Within hybrid DFT (HSE06), the bismuth indium oxide Bi3InO6 [R-3] is found to have a calculated Eg^dir of 3.42 eV, a bandgap calculated with spin–orbit coupling (SOC) of 3.13 eV and a calculated lowest direct energy gap with spin–orbit effects of 3.13 eV.

Within DFT (r2SCAN), the (110) facet of GeI2 [Fd-3m] is found to have a surface energy γ of 0.09 J m-2.

Within DFT (PBEsol), the point defect Al_{Cd} in cadmium zinc telluride CdZn3Te4 [R3m] (sublattice concentration 1/4) (remark: doubtful) is found to have a substitution energy of 0.86 eV.

Within HSE06 + SOC, electrons in KAg2PS4 [I-42m] is found to have a thermoelectric power (TEP) at 300 K with doping of 1e+18 per cubic centimetre of -322 uV/K, a thermoelectric power (TEP) at 300 K with doping of 1e+19 per cubic centimetre of -143 uV/K and a thermoelectric power (TEP) at 300 K with doping of 1e+20 per cubic centimetre of -38 uV/K.

Within MACE-MPA-0 (machine-learned potential), the Hf-Ir-Ag compound Hf2IrAg [P4/mmm] is found to have a bulk modulus B0 of 152 GPa.

C9H11BO4 [P-1] was studied in hybrid DFT (HSE06), where its calculated Eg^dir equals 4.69 eV and its bandgap calculated with spin–orbit coupling (SOC) equals 4.68 eV.

NiB12H12 [C2/c] was studied in r2SCAN+rVV10, where its shortest B–H distance equals 1.18 Å and its shortest Ni–H distance equals 1.91 Å.

Within r2SCAN50, AuNCO [Pm] is found to have a calculated Eg^dir of 3.908 eV and a median optical excitation energy of 7.746 eV.

Within r2SCAN+rVV10, monolayer CdI2 stacked on monolayer HfSeS is found to have an interlayer binding energy of 11.2 meV/Å^2, an interlayer spacing of 3.56 Å and a potential step due to the interface dipole of -0.0735 eV.

Within r2SCAN+rVV10, monolayer PtS2 stacked on monolayer MoxW1−xSe2 (x = 0.75) is found to have an interlayer binding energy of 16.23 meV/Å^2, an interlayer spacing of 3.428 Å and a potential step due to the interface dipole of 0.105 eV.

Within DFT (r2SCAN), Er3CoSi3 [C2/m] (remark: 4f moments left out) is found to have a log-log slope of magnetic moment versus volume of 1.41 and a modulus of hydrostatic compression of 103 GPa.

Within HSE06 + SOC, electrons in Li(NH3)B3H8 [Cc] is found to have a maximum S²σ/τ at 300 K of 11 ×10¹⁰ W/(m K² s), a maximum S²σ/τ at 600 K of 25 ×10¹⁰ W/(m K² s) and a maximum S²σ/τ at 900 K of 32 ×10¹⁰ W/(m K² s).

Within DFT (r2SCAN), the Sr-Ag-Au compound Sr2AgAu [Pmc2_1] (remark: metallic, and in good metals electrons carry most of the heat) is found to have a B/G of 2.14, a longitudinal sound velocity vL of 3.02 km/s, a transverse wave speed cT of 1.62 km/s, a Debye velocity of 1.81 km/s, a T_Debye of 173 K and a minimum lattice thermal conductivity κ_min of 0.36 W m-1 K-1.

Within MACE-MPA-0+D3(BJ) (machine-learned potential), the zinc vanadium oxide ZnV2O6 [Amm2] (remark: without LO-TO splitting) is found to have a highest phonon wavenumber at q = 0 (without LO–TO splitting) of 1021 cm-1. When ZnV2O6 (C2/m) is measured, the highest zone-centre phonon is 914 cm⁻¹ (powder, Raman).

Nb3Ni [Cmmm] was studied in DFT (r2SCAN), where its bulk modulus B0 equals 186 GPa.

monoclinic Sb2AsS2(20-1)/orthorhombic GeSe(100) was studied in r2SCAN+rVV10, where its work of separation equals 0.46 J m-2, its shortest interfacial contact distance equals 3.55 Å and its interface dipole potential step ΔV equals -0.02 eV.

Within DFT (r2SCAN), the Zr-Co-Zn compound Zr6CoZn5 [Immm] is found to have a ρλ product along the least favorable axis of 29.7 ×10⁻¹⁶ Ω m².

the scandium cobalt germanide ScCo6Ge6 [P-62m] was studied in DFT (r2SCAN), where its magnetic moment equals 0.00 Bohr magnetons per atom.

Within DFT (r2SCAN), the Mn-Fe compound MnFe15 [Pm-3m] (remark: metallic, and in good metals electrons carry most of the heat) is found to have a B/G of 2.27, a longitudinal sound velocity vL of 5.73 km/s, a transverse wave speed cT of 3.02 km/s, a Debye velocity of 3.37 km/s, a T_Debye of 442 K and a minimum lattice thermal conductivity κ_min of 1.3 W m-1 K-1.

Hf3N2 [P-3m1] was studied in DFT (r2SCAN), where its ρλ product along the least favorable axis equals 16.0 ×10⁻¹⁶ Ω m².

The point defect Co_{i} in B-type Dy2O3 was studied in r2SCAN, against HSE06's band edges (remark: 4f levels left out), where its donor level below the CBM equals 1.33 eV, its acceptor level above the VBM equals 5.32 eV and its energy separation between the deepest defect level and the nearest band edge equals 2.59 eV.

Within DFT (r2SCAN), the Sr-Ag-Zn-Sn compound SrAg2ZnSn [Imm2] is found to have an average Bader volume of Sr of 20.4 Å^3, an average Bader volume of Ag of 24.6 Å^3, an average Bader volume of Zn of 19.5 Å^3 and an average Bader volume of Sn of 28.0 Å^3.

the thulium molybdenum oxide Tm2Mo2O7 [P1] was studied in r2SCAN+U (remark: 4f moments left out), where its highest magnetic moment on any atom equals 1.65 μB, its spontaneous magnetization equals 0.00 T and its energy gain of the FM state over the most stable alternative spin configuration equals -3 meV per magnetic atom.

Within DFT (r2SCAN), Ba2Ti4O9F2 [C2/m] is found to have a lattice vibrational free energy at 50 K of 63 meV atom⁻¹, a lattice vibrational free energy at 100 K of 61 meV atom⁻¹, a lattice vibrational free energy at 200 K of 52 meV atom⁻¹, a lattice vibrational free energy at 298 K of 35 meV atom⁻¹, a lattice vibrational free energy at 600 K of -55 meV atom⁻¹ and a lattice vibrational free energy at 1000 K of -229 meV atom⁻¹.

Within r2SCAN with HSE06 band edges, the point defect Si_{Al} in cubic double perovskite Sr2AlNbO6 (remark: further charges may be stable) is found to have a number of unpaired electrons (q = +1) of 0.00 and a number of unpaired electrons (q = 0) of 1.

Cd6S2SeTe3 [P3m1] (+2% uniaxial strain parallel to [0001]) was studied in hybrid DFT (HSE06), where its mean atomic volume equals 31.1 Å³/atom.

KAgHfSe2S [P21/m] was studied in r2SCAN+rVV10, where its m*_DOS (electrons) equals 0.88 m₀, its CB effective density of states at 300 K equals 2.1e+19 cm^-3, its energy offset of the second conduction band from the first equals 0.27 eV, its hole effective mass mp* equals 0.68 m₀, its hole density-of-states effective mass equals 1.2 m₀ and its Nv at 300 K equals 3.5e+19 cm^-3.

NaZnPO4 [P21/c] was studied in hybrid DFT (HSE06), where its calculated Eg^dir equals 5.96 eV.

the bismuth molybdenum oxide Bi14MoO24 [P1] was studied in r2SCAN, of the electrons alone, at long wavelengths, where its RI equals 2.277 and its optical birefringence equals 0.022.

Within r2SCANh, Na11AgBiNb3O16 [Cm] is found to have a calculated band-gap energy of 2.35 eV.

Within r2SCAN+rVV10, Cs3GaP2 [P21/c] is found to have a shortest Ga–P distance of 2.23 Å, a shortest Cs–P distance of 3.47 Å and a shortest Cs–Ga distance of 3.52 Å.

Within DFT (r2SCAN), Ba3Sr4 [C2/m] is found to have a cohesion energy of 1.87 eV per atom and a mass per unit volume of 2.96 g/cm^3.